Simulation summary

PET-OMAD-S (machine-learned potential) run on Pb3CdS2Se2 [R3m] (remark: without LO-TO splitting) finished: maximum zone-center phonon frequency (no LO-TO splitting) = 219 1/cm
rVV10 run on C8H8ClNO6 [P-1, no. 2], pressure: 4 GPa finished: atomic volume = 9 Å³ per atom; vs experiment: C8H8ClNO6 (P-1) at ambient pressure: volume 10.37 Å³/atom (223 K, diffraction)
r2SCAN run on wurtzite manganese monoselenide, (11-20)-oriented surface, MnSe-terminated, with MnSe beneath finished: surface energy σ = 0.5 J m⁻²
PBE+D3 run on sperrylite (platinum diarsenide) finished: P-wave velocity = 5.05 km s⁻¹, vT = 2.91 km s⁻¹, θD = 365 K; vs experiment: Debye temperature 325 K (approximate)
r²SCAN+rVV10 run on LuRbSe2 [R-3m, no. 166], for T = 600 K finished: lattice contribution to the thermal conductivity parallel to a = 1.9 W/m·K, b-direction phonon thermal conductivity kph = 1.9 W/m·K, c-axis lattice thermal conductivity = 1.2 W/m·K
r²SCAN+U run on VSnCrO6 [P42nm, no. 102] finished: average Bader volume of Cr = 7.6 Å³, average Bader volume of Sn = 9.7 Å³, average Bader volume of V = 6.2 Å³, average Bader volume of O = 11.9 Å³
r2SCAN run on SrAu4Cd2 [I4/mmm], (101) surface, ending in 2 Au over Cd finished: isotropic surface stress f (tensile positive) = 0.8 N/m
PBEsol run on Al8N7As [Fmm2] (remark: doubtful) finished: mean high-frequency relative permittivity = 5.736, orientationally averaged refractive index in the long-wavelength limit = 2.395
r2SCAN run on RhMg2Ca8 [C2/m, no. 12] finished: unscreened Drude plasma frequency ħω_p = 2.96 eV, minimum unscreened ħω_p over polarizations = 2.76 eV, first (lowest) plasmon energy = 9.19 eV, LSPR quality factor −ε′/ε″ (λ = 633 nm) = 1.1, solar absorptance αs (opaque) = 30 %, visible light transmission (VLT) through a 10 nm film = 54 %
r2SCAN run on Y3CaSe4 [I4/mmm, no. 139] (remark: metallic, and in good metals electrons carry most of the heat) finished: Pugh ratio (K/G) = 1.85, speed of longitudinal sound waves = 4.96 km s⁻¹, shear wave velocity = 2.78 km s⁻¹, average acoustic velocity = 3.10 km s⁻¹, θD = 318 K, minimum lattice thermal conductivity = 0.70 W/m·K
r2SCAN run on GaAu5Mg4 [P4/mmm, no. 123] finished: ratio of absorption cross-section to particle volume for a small sphere suspended in water at wavelengths of 400 to 700 nm = 7.8 μm²/μm³, ratio of absorption cross-section to particle volume for a small sphere suspended in water at wavelengths of 700 to 1350 nm = 2.0 μm²/μm³
PBEsol+DMFT run on Co3PtN [Pm-3m] finished: maximum dynamically screened moment of a d shell in the paramagnetic state = 0.884 μB, largest instantaneous d-shell moment m_inst = 1.650 μB, QP mass enhancement = 2.416
HSE06+SOC run on PdFeZr2Sb2 [I-42d, no. 122], electrons as charge carriers finished: largest ratio of power factor to scattering time at 600 K with a thermopower of at least 100 μV/K in magnitude = 20 ×10¹⁰ W/(m K² s)
r2SCAN run on HgCuAgSiS4 [Pc, no. 7] finished: mass density = 5.29 g/cm^3, energy above the lowest-energy combination of other phases = 3 meV per atom, E_coh = 3.42 eV atom⁻¹
r2SCAN run on CuHf2B2 [Cmmm, no. 65] finished: E_form = -0.7 eV atom⁻¹
r2SCAN run on Al7P2As3Sb2 [R3m, no. 160] finished: lowest zone-center optical phonon frequency (negative if imaginary) = 38.49 1/cm, mean κ_lat (T = 300 K) = 31.21 W/m·K, lattice thermal conductivity perpendicular to the c axis at 300 K = 38.47 W/m·K, average κL at 300 K (isotopically pure) = 31.52 W/m·K
r2SCAN run on Ba2ZnP2O8 [C2/m, no. 12] finished: conduction-band density-of-states effective mass = 0.60 m_0, effective density of states at the conduction band edge at 300 K = 1.2e+19 cm⁻³, energy difference between the first and second conduction bands = 1.44 eV, effective mass of a hole (m*h) = 2.2 m_0, density of states effective mass of holes = 2.5 m_0, effective density of states at the valence band edge at 300 K = 9.6e+19 cm⁻³
r²SCAN+U run on CrLi2O2 [Immm, no. 71] finished: atomic volume = 10 Å³ per atom
r2SCAN run on Ga3PtPd2Sc3 [P-62m, no. 189] finished: ratio of absorption cross-section to particle volume for a small sphere suspended in water at wavelengths of 400 to 700 nm = 15 μm²/μm³, ratio of absorption cross-section to particle volume for a small sphere suspended in water at wavelengths of 700 to 1350 nm = 5.2 μm²/μm³
r²SCAN+rVV10 run on ZrCuFrSe3 [Cmcm, no. 63] finished: shortest Cu–Se bond length = 2.40 Å, shortest Zr–Se bond length = 2.72 Å, shortest Fr–Se bond length = 3.61 Å
r²SCAN+rVV10 run on Y2GeBr2 [R-3m] finished: calculated 1L band gap = 0.39 eV, calculated minimum vertical band gap of the free-standing layer = 0.80 eV
r2SCAN run on In5Bi3S12 [C2/m, no. 12], (10-1)-oriented surface, S-terminated, with S and In beneath finished: outward relaxation of surface S atoms relative to the slab center = -0.13 Å
r2SCAN run on GaIn5S7 [P21/m, no. 11] finished: shortest In–S bond length = 2.53 Å, shortest Ga–S bond length = 2.93 Å
r2SCAN run on Au2CoLa8 [C2/m, no. 12] finished: mass density = 7.24 g/cm^3
r²SCAN+rVV10 run on Pr4N2Te3 [Pnma], (011) surface, ending in Te over Pr finished: surface energy σ = 0.9 J m⁻²
r²SCAN+rVV10 run on TmPbCsBr6 [P312, no. 149] finished: electron mass m* in the basal (ab) plane = 1.5 m_0, me*[001] = 2.1 m_0
r2SCAN run on Ga2NiCoY [I-4m2, no. 119] finished: second-order elastic constant C11 = 161 GPa, second-order elastic constant C12 = 68.1 GPa, second-order elastic constant C13 = 92.2 GPa, second-order elastic constant C33 = 164 GPa, second-order elastic constant C44 = 48.6 GPa, second-order elastic constant C66 = 49.9 GPa
r2SCAN run on Al2Ga4Ca3 [C2/m, no. 12], (010)-oriented surface, film thickness 6.6 Å finished: average nearest-neighbor distance ⟨dNN⟩ = 2.778 Å, distance between the top and bottom atomic planes of the slab = 4.683 Å, shortest interatomic distance = 2.548 Å
r²SCAN+U run on Ti4O5 [I4/m, no. 87] finished: maximum phonon frequency = 657 1/cm, highest longitudinal-optic mode frequency at the Brillouin zone centre = 657 1/cm, centroid of the phonon DOS = 361 1/cm, equivalent Debye temperature for the first phonon frequency moment = 692 K, largest phonon band gap = 17 1/cm, zero-point vibrational energy = 67.1 meV per atom
r2SCAN run on Ba5P4 [Cmce, no. 64] finished: lowest zone-center optical phonon frequency (negative if imaginary) = 27.05 1/cm, mean high-frequency relative permittivity = 8.181, orientationally averaged refractive index in the long-wavelength limit = 2.860
r²SCAN+rVV10 run on YNaRb2Br6 [P21/c, no. 14] finished: CBM effective mass = 6.10 m_0
r2SCAN run on ThRhGa [P-62m] finished: pressure shift rate of the highest-frequency vibrational mode = 3.5 cm-1/GPa, Grüneisen parameter γi of the highest-wavenumber mode = 2.06, minimum mode Grüneisen parameter for frequencies at or above 50 cm-1 = 1.3, bulk modulus of elasticity = 125 GPa